DFT results

Q: What does r²SCAN give for MoRu3 in P-6m2?
A: The frequency-pressure slope of the highest phonon mode is 1.4 cm-1/GPa, the Grueneisen coefficient of the highest-lying vibrational mode is 1.97, the lowest mode Grüneisen parameter γ_i, excluding modes below 50 cm-1 is 1.34 and the bulk modulus B is 314 GPa.

Task: estimate the r2SCAN+U result for FeAlF5 in Immm.
Answer: frequency-pressure slope of the highest phonon mode 11.0 cm-1/GPa, Grueneisen coefficient of the highest-lying vibrational mode 1.70, lowest mode Grüneisen parameter γ_i, excluding modes below 50 cm-1 -0.03 and bulk modulus B 109 GPa

Task: estimate the r2SCAN+rVV10 result for Zr5Te6 in P-3m1.
Answer: frequency-pressure slope of the highest phonon mode 3.0 cm-1/GPa, Grueneisen coefficient of the highest-lying vibrational mode 1.04, lowest mode Grüneisen parameter γ_i, excluding modes below 50 cm-1 0.7 and bulk modulus B 78 GPa

Q: What does r²SCAN give for Na3B20 in Cmmm?
A: The frequency-pressure slope of the highest phonon mode is 12.6 cm-1/GPa, the Grueneisen coefficient of the highest-lying vibrational mode is 1.48, the lowest mode Grüneisen parameter γ_i, excluding modes below 50 cm-1 is -0.02 and the bulk modulus B is 149 GPa.

Q: What does r²SCAN give for In2O3 in Pbcn?
A: The frequency-pressure slope of the highest phonon mode is 4.8 cm-1/GPa, the Grueneisen coefficient of the highest-lying vibrational mode is 1.41, the lowest mode Grüneisen parameter γ_i, excluding modes below 50 cm-1 is 0.1 and the bulk modulus B is 183 GPa.
Experiment gives In2O3 (Ia-3) a bulk modulus of 184 GPa (powder, synchrotron XRD in diamond anvil cell at room temperature).

Task: estimate the r²SCAN result for LaCu2 in P6/mmm.
Answer: frequency-pressure slope of the highest phonon mode 4.1 cm-1/GPa, Grueneisen coefficient of the highest-lying vibrational mode 1.52, lowest mode Grüneisen parameter γ_i, excluding modes below 50 cm-1 0.8 and bulk modulus B 68 GPa

Q: What does r²SCAN give for Nd2HgO4 in C2/m?
A: The frequency-pressure slope of the highest phonon mode is 4.1 cm-1/GPa, the Grueneisen coefficient of the highest-lying vibrational mode is 0.63, the lowest mode Grüneisen parameter γ_i, excluding modes below 50 cm-1 is -0.3 and the bulk modulus B is 103 GPa.

Task: estimate the r²SCAN result for La3Nb2N6 in I4/mmm.
Answer: frequency-pressure slope of the highest phonon mode 2.4 cm-1/GPa, Grueneisen coefficient of the highest-lying vibrational mode 0.54, lowest mode Grüneisen parameter γ_i, excluding modes below 50 cm-1 0.29 and bulk modulus B 165 GPa

Q: What does r²SCAN give for Cu3Au-type Pt3In?
A: The frequency-pressure slope of the highest phonon mode is 2.3 cm-1/GPa, the Grueneisen coefficient of the highest-lying vibrational mode is 2.72, the lowest mode Grüneisen parameter γ_i, excluding modes below 50 cm-1 is 2.72 and the bulk modulus B is 219 GPa.